First-principles data

Task: estimate the r2SCAN result for tetragonal strontium niobium oxide Sr2Nb5O9 in P4/mmm, #123.
Answer: shear modulus 109 GPa, Young's modulus (Y) 276 GPa, Poisson ratio 0.27, D_calc 6.28 g/cm^3, B 197 GPa and universal anisotropy 0.46

Q: What does r²SCAN+rVV10 give for orthorhombic potassium lithium lutetium arsenide K2LiLuAs2 in Ibam, #72?
A: The energy above the convex hull is 0.0 meV per atom, the crystal binding energy relative to isolated atoms is 3.33 eV per atom and the D_calc is 4.03 g/cm^3.

Q: What does HSE06 give for tetragonal ordered HfSi0.5Ge0.5O4 in I-4m2, #119?
A: The conduction-band effective mass is 0.56 m_0.

Task: estimate the PBEsol result for orthorhombic Si4C3Ge in Pmm2, #25 (under 3 GPa pressure) (remark: without LO-TO splitting).
Answer: maximum zone-center phonon frequency (no LO-TO splitting) 816 cm⁻¹

Q: What does r²SCAN+U give for orthorhombic iron aluminum oxide FeAlO3 in Pna2_1, #33 (at T = 300 K)?
A: The lattice contribution to the thermal conductivity parallel to a is 7.7 W/m·K, the lattice thermal conductivity along [010] is 6.3 W/m·K and the lattice part of the thermal conductivity along c is 6.5 W/m·K.

Task: estimate the r2SCAN result for orthorhombic barium gold germanide Ba3Au4Ge4 in Immm, #71.
Answer: cell volume per atom 26 Å3/atom

Q: What does r2SCAN give for monoclinic Pd8Si2P in C2/m, #12?
A: The average QTAIM charge of Pd is -0.23 e, the average QTAIM charge of Si is 0.93 e and the average QTAIM charge of P is 0.00 e.

Task: estimate the r2SCAN result for NiAs2 in contact with β-Ga2O3(-201).
Answer: interface energy 1.94 J/m²

Task: estimate the r2SCAN result for SrY2Ni4Ga2 in C2/m.
Answer: worst-axis resistivity scaling figure of merit ρ0 × λ 28.1 ×10⁻¹⁶ Ω m²

Q: What does r2SCAN give for monoclinic Ce-Ru-Sn compound CeRuSn in C2/m, #12?
A: The bulk modulus K is 87 GPa.

Task: estimate the r2SCAN result for orthorhombic Ti-Tc-Al compound TiTc4Al in Cmmm, #65.
Answer: CIELAB lightness L* 82, redness (a*) 1, CIE b* -4 and C* 4

Q: What does PET-OMAD-S+D3(BJ) (machine-learned potential) give for a sheet of Sc2Se3 in P-3m1 (2 layers)?
A: The cleaving energy is 0.6 J/m².

Task: estimate the r²SCAN + spin-orbit coupling result for mobile electrons in monoclinic barium tin oxide BaSn2O3 in C2/c, #15.
Answer: maximum power factor divided by relaxation time at 300 K 15 ×10¹⁰ W/(m K² s), maximum power factor divided by relaxation time at 600 K 28 ×10¹⁰ W/(m K² s) and maximum power factor divided by relaxation time at 900 K 39 ×10¹⁰ W/(m K² s)

Task: estimate the r²SCAN+U result for monoclinic gallium vanadium molybdenum oxide Ga2VMoO6 in C2/c, #15.
Answer: Curie-Weiss temperature θCW -0.43 K

Task: estimate the r2SCAN result for Ba4HfTi3O12 in I4mm.
Answer: Ps 23.2 μC cm⁻², switching energy barrier ΔE (upper limit) 5.2 meV per atom, potential-well depth of the polar phase (upper limit) 5.2 meV per atom, upper bound on the theoretical polarization switching field 4.2 MV/cm and nonpolar reference energy per atom above the polar state 5.2 meV per atom

Q: What does r2SCAN give for Co4Al3Si in P4/mmm?
A: The Co 3d orbital occupancy per atom is 8.1, the Co 3d-band center vs. EF (occupied states) is -2.15 eV, the Al 3p orbital occupancy per atom is 2.3, the Al 3p-band center vs. EF (occupied states) is -4.58 eV, the Si 3p orbital occupancy per atom is 2.9 and the Si 3p-band center vs. EF (occupied states) is -5.44 eV.

Task: estimate the r²SCAN+rVV10 result for tetragonal dihafnium nitride in P4_2/mnm, #136.
Answer: D_calc 13.48 g/cm^3, E_hull (compound itself excluded from the hull) 12 meV per atom, crystal binding energy relative to isolated atoms 7.46 eV per atom and Fermi-level density of states 0.397 per eV per atom

Task: estimate the PBEsol result for CdIn2SnO6 in R-3 (remark: doubtful).
Answer: mean high-frequency relative permittivity 4.965, average κL at 300 K 6.311 W/m·K, phonon thermal conductivity perpendicular to the c-axis at 300 K 6.857 W/m·K, κL,c(300 K) 5.220 W/m·K, average lattice thermal conductivity of the isotopically pure crystal at 300 K 6.342 W/m·K and polarization-averaged long-wavelength refractive index 2.228

Q: What does HSE06 give for the trigonal Sc-Pt-Sn compound Sc2Pt3Sn (10-10) surface in P-3m1, #164 (t_film = 11.9 Å)?
A: The density of states within about 0.2 eV of the Fermi energy is 0.355 states/eV per atom.

Task: estimate the r2SCAN result for tetragonal calcium gold zinc germanide Ca2Au3Zn4Ge in P-4m2, #115.
Answer: total DOS at the Fermi energy calculated with SOC 0.37 per eV per atom

Task: estimate the r2SCAN result for orthorhombic Yb-Ag-Au-In compound Yb2AgAuIn4 in Amm2, #38 (ε_[010] = +3%, uniaxial).
Answer: unit-cell parameter a 7.383 Å, length of lattice vector b 4.739 Å, unit cell dimension c 10.79 Å, D_calc 9.772 g/cm^3, mean nearest-neighbour distance 2.893 Å and shortest Ag–X distance (X in the first shell) 2.825 Å

Q: What does r2SCAN give for clinopyroxene magnesium metagermanate?
A: The axial thermal expansivity (1/a)(da/dT) at 300 K is 9.2 ppm/K, the thermal expansion coefficient along the b axis at 300 K is 10.5 ppm/K and the linear thermal expansion coefficient along the c axis at 300 K is 5.9 ppm/K.
When MgGeO3 (R-3) is measured, the linear thermal expansion coefficient is 6.84 10⁻⁶/K (in the basal plane, 315 K, X-ray powder diffraction) and the linear thermal expansion coefficient is 7.77 10⁻⁶/K (333 K, X-ray powder diffraction).

Q: What does r²SCAN+D3(BJ)-ATM give for the tetragonal Ba-Mg-La compound Ba3Mg4La (110) surface in P4/mmm, #123 (t_film = 5.9 Å)?
A: The work function Φ is 2.6 eV.

Task: estimate the r2SCAN result for TiNb4Al in P21/m.
Answer: unscreened intraband plasma energy 3.58 eV, lowest principal unscreened plasma frequency 3.40 eV, lowest-energy plasmon 19.59 eV, localized surface plasmon resonance quality factor −ε1/ε2 at 633 nm 0.34, total solar absorptance of an opaque surface 35 % and daylight transmittance of a 10 nm film 22 %

Q: What does r²SCAN shifted to the HSE06 gap + spin-orbit coupling give for cubic lithium lead iodide Li6PbI8 in Fm-3m, #225?
A: The RI (long-wavelength limit) is 2.17, the high-frequency dielectric constant is 4.69, the real part of the complex refractive index at 589 nm is 2.28, the V-number is 12, the photon energy hν at the 1 per micron onset of direct absorption is 3.51 eV and the computed optical absorption onset relative to Eg is 0.42 eV.

Q: What does PET-OMat-S (machine-learned potential) give for tetragonal potassium gold telluride KAuTe2 in P4/mbm, #127?
A: The bulk modulus K is 14 GPa.

Q: What does r²SCAN+rVV10 and r²SCAN give for orthorhombic barium magnesium zirconium sulfide Ba2MgZrS5 in Cmc2_1, #36?
A: The band center of the strongest IR absorption is 228 cm⁻¹, the integrated IR intensity (strongest peak) is 1067 km/mol, the combined IR intensity of all vibrational modes is 4769 km/mol and the highest polar longitudinal optical phonon frequency is 428 cm⁻¹.

Q: What does r²SCAN+rVV10 give for rhombohedral GeSb2Se7 in R-3m, #166 (remark: the magnetic order is undecided)?
A: The largest atomic magnetic moment is 0.23 μ_B, the saturation magnetisation μ_0M_s is 0.00 T, the absolute value of the spin polarization at EF is 0.00 % and the energy advantage of parallel spin alignment over the best alternative arrangement is -2 meV per magnetic atom.

Task: estimate the r2SCAN result for CaRh2IrGa4 in R-3m.
Answer: unscreened intraband plasma energy 3.90 eV, lowest principal unscreened plasma frequency 1.33 eV, lowest-energy plasmon 17.15 eV, total solar absorptance of an opaque surface 46 %, daylight transmittance of a 10 nm film 26 % and energy width ΔE of the hyperbolic window 0.00 eV

Q: What does r²SCAN+rVV10 give for I-4 Cu2ZnSnS4(100) on P4/nmm SnO(001)?
A: The ideal work of separation is 0.567 J/m², the smallest cross-interface atomic separation is 2.51 Å and the interface dipole (ID) is 0.489 eV.

Task: estimate the r²SCAN shifted to the HSE06 gap result for monoclinic Ca2GeAs2 in P2_1/c, #14.
Answer: refractive index at 589 nm in a direction 4° from the a axis 2.92, nb(589 nm) 3.46 and index of refraction at 589 nm almost perpendicular to the ab-plane 4.35

Task: estimate the PET-OMat-S (machine-learned potential) result for Cd2Mg2SeTe3 in P3m1.
Answer: shear modulus (VRH average) 13.33 GPa, Young's modulus E in the Hill approximation 35.63 GPa, elastic modulus C11 55.55 GPa, elastic modulus C12 30.10 GPa, elastic modulus C13 23.17 GPa and elastic modulus C33 62.16 GPa